First-principles data

[r2SCAN shifted to the HSE06 gap] Eu₃(SeO₃)₂Cl₂ (C2): n at 589 nm along the indicatrix axis 11° from the crystallographic c axis = 2.02, b-axis refractive index at 589 nm = 2.06, refractive index for 589 nm light polarised at an angle of 17° to the a-axis = 2.14
[r2SCAN+U] SrCu₆O₄ (Pbcn): E_form = -1.00 eV/atom
[r2SCAN] ScZr2Se (Cmcm): unsigned quadrupole coupling constant (QCC) of Zr = 11.7 MHz, position of the highest-frequency peak in the zirconium NQR spectrum = 3.31 MHz, selenium electric field gradient (Vzz) = -8.27 ×10²¹ V/m², EFG asymmetry parameter η at the Se site = 0.16
[r2SCAN+rVV10] VWCo₂Ge₂ (Pmn2₁): calculated bandgap energy = 0.00 eV
[r2SCAN] Pd7Ge2Te (I4/mmm): mean Pd Bader volume = 17.1 Å³, mean Ge Bader volume = 12.7 Å³, mean Te Bader volume = 20.4 Å³
[r2SCAN+U shifted to the HSE06 gap] Li₄NiRuO₆ (C2): calculated E_onset − Eg = 0.13 eV, direct absorption onset at α = 10 μm⁻¹ = 2.59 eV, α at 589 nm (direct transitions only) = 0.00 per μm, theoretical maximum power conversion efficiency of a 0.5 μm thick solar cell from direct absorption = 10.8 %
[B3LYP] CsDyZnTe3 (Cmcm) (remark: 4f levels left out): calculated bandgap energy = 2.58 eV [measured: band gap 2.12 eV (orthorhombic, approximate)]
[r2SCAN] MgNiPtIn (F-43m): real part of the dielectric function at 633 nm = -0.39, imaginary part of the dielectric constant at a wavelength of 633 nm = 14
[r2SCAN+D3(BJ)] Re2S3Te (Pm): lowest optical-branch frequency at the BZ center (negative for an imaginary mode) = 113.5 cm⁻¹
[HSE06] HgCd₂Se₃ (Cc), F dopant on a Se site, Wyck. 4a, frac. coords. 0.37 0.42 0.12: (+/0) donor level above the valence band = 0.94 eV, (+/0) donor level below the conduction band = 0.00 eV
[r2SCAN+rVV10] Ca2P2Se6 (R-3): phonon free energy Fph(50 K) = 35 meV per atom, phonon free energy Fph(100 K) = 30 meV per atom, phonon free energy Fph(200 K) = 10 meV per atom, phonon free energy Fph(298 K) = -20 meV per atom, phonon free energy Fph(600 K) = -156 meV per atom, phonon free energy Fph(1000 K) = -393 meV per atom
[PBEsol] Zn₄Ag₄Ge (I4/mmm): average volume per atom = 15.6 Å³/atom
[Boltzmann equation in r2SCAN] Ac6IrO12 (R-3) (remark: without scattering by spins): anisotropy factor κ_lat(max)/κ_lat(min) at T = 300 K from the BTE with the r2SCAN meta-GGA = 1.17, 300 K lattice thermal conductivity (LTC) in the lowest-κ direction from r2SCAN Boltzmann transport calculations = 3.21 W/(m K), κl,avg at T = 300 K (r²SCAN) = 3.39 W/(m K)
[a dielectric-dependent hybrid with spin–orbit coupling] junction between Sr₀.₅Ba₀.₅HfO₃ and SrSnO₃, coherently strained to (001)-oriented SrSnO₃: hole barrier from Sr0.5Ba0.5HfO3 into SrSnO3 = 0.241 eV, calculated Eg(Ba₀.₅Sr₀.₅HfO₃) = 5.987 eV, calculated Eg(SrSnO₃) = 4.281 eV
[HSE06] Fr₄NpO₅ (I4): calculated Eg (direct) = 3.59 eV
[r2SCAN] D019 LaAl₃: mean La Bader volume = 24.2 Å³, mean Al Bader volume = 21.8 Å³
[PBEsol] VW₃C₄ (Fmm2): average volume per atom = 10.0 Å³/atom
[LDA] Cu3Au-type Ni₃In, alternating spin-up and spin-down (111) planes: calculated bandgap energy = 0.00 eV [measured: Ni3In (P63/mmc): band gap 0 eV (a metal, no gap)]
[SevenNet-0 (machine-learned potential)] ScRhPt2 (P4/mmm): lowest optical-branch frequency at the BZ center (negative for an imaginary mode) = 60.23 cm⁻¹
[r2SCAN] La2Pd4AuSn3 (P-4m2): E_form = -0.80 eV/atom
[HSE06 with spin–orbit coupling] BaLaAuTe₂Se (Cmcm): Seebeck coefficient Sa of the undoped material at 900 K = -83 uV/K, Sb (undoped, 600 K) = 346 uV/K, Sb (undoped, 900 K) = 270 uV/K, Sc (undoped, 600 K) = -174 uV/K, Sc (undoped, 900 K) = -164 uV/K
[r2SCAN] Sc2Mn4Ni3C3 (C2/c): average net Bader charge per Sc atom = 1.66 e, average net Bader charge per Mn atom = 0.79 e, average net Bader charge per Ni atom = -0.68 e, average net Bader charge per C atom = -1.48 e
[sX-LDA] C2H12F6N6Ti (C2/m), at 4 GPa: calculated lowest direct bandgap = 3.587 eV
[r2SCAN] K₃ZnH₅ (I4/mcm): rms vibrational amplitude of potassium along a single axis at T = 298 K = 0.161 angstrom, rms vibrational amplitude of zinc along a single axis at T = 298 K = 0.133 angstrom, rms vibrational amplitude of hydrogen along a single axis at T = 298 K = 0.222 angstrom
[HSE06] MnPtCl6 (C2): calculated bandgap energy = 2.52 eV
[TPSS] LaScVAsO8 (I-4m2): threshold energy for strong absorption (10 per micrometer) = 3.672 eV, 589 nm reflectivity = 14.64 %, n(589 nm) = 2.240, Im(ñ) at 589 nm = 0.000, n(193 nm) = 2.180, Im(ñ) at 193 nm = 1.299
[r2SCAN] SnO₂ (Pbcn) (remark: without LO-TO splitting): top zone-centre optical mode = 757 cm⁻¹ [measured: SnO2 (rutile, P42/mnm): highest zone-centre phonon 782 cm⁻¹ (single crystal, B2g, Raman active)]
[r2SCAN with spin–orbit coupling] Ga₂SiSe (I-42d), p-type carriers: Seebeck coefficient S at T = 900 K and doping concentration 1e+18 cm⁻³ = 707 uV/K, Seebeck coefficient S at T = 900 K and doping concentration 1e+19 cm⁻³ = 513 uV/K, Seebeck coefficient S at T = 900 K and doping concentration 1e+20 cm⁻³ = 319 uV/K, Seebeck coefficient S at T = 900 K and doping concentration 1e+21 cm⁻³ = 143 uV/K
[r2SCAN] Y₄GaSe₃ (Cmmm): E_form = -1.75 eV/atom
[r2SCAN] ZrMn₂Ga₅ (I4/mmm): elastic shear modulus = 69.7 GPa, Young's modulus (Y) = 169 GPa, Poisson's ratio σ = 0.21, mass density = 7.38 g/cm³, B = 97.7 GPa, universal elastic anisotropy index = 0.04
[HSE06] delta-ZnAu2(CN)4 (C2/c): electronic dielectric constant = 3.07, index of refraction (n) = 1.75, refractive index anisotropy (Δn) = 0.080, electronic zero-frequency reflectivity R(0) = 0.075, electronic polarizability = 20.2 Å³ per formula unit
[r2SCAN with spin-orbit coupling] BeAlAsTe (R3m): r2SCAN k-linear spin-splitting coefficient at the CBM = 0.00 eV Å, Rashba contribution to the spin texture at the conduction band edge (r2SCAN) = 0.00 %, r2SCAN VBM valley splitting = 0.000 meV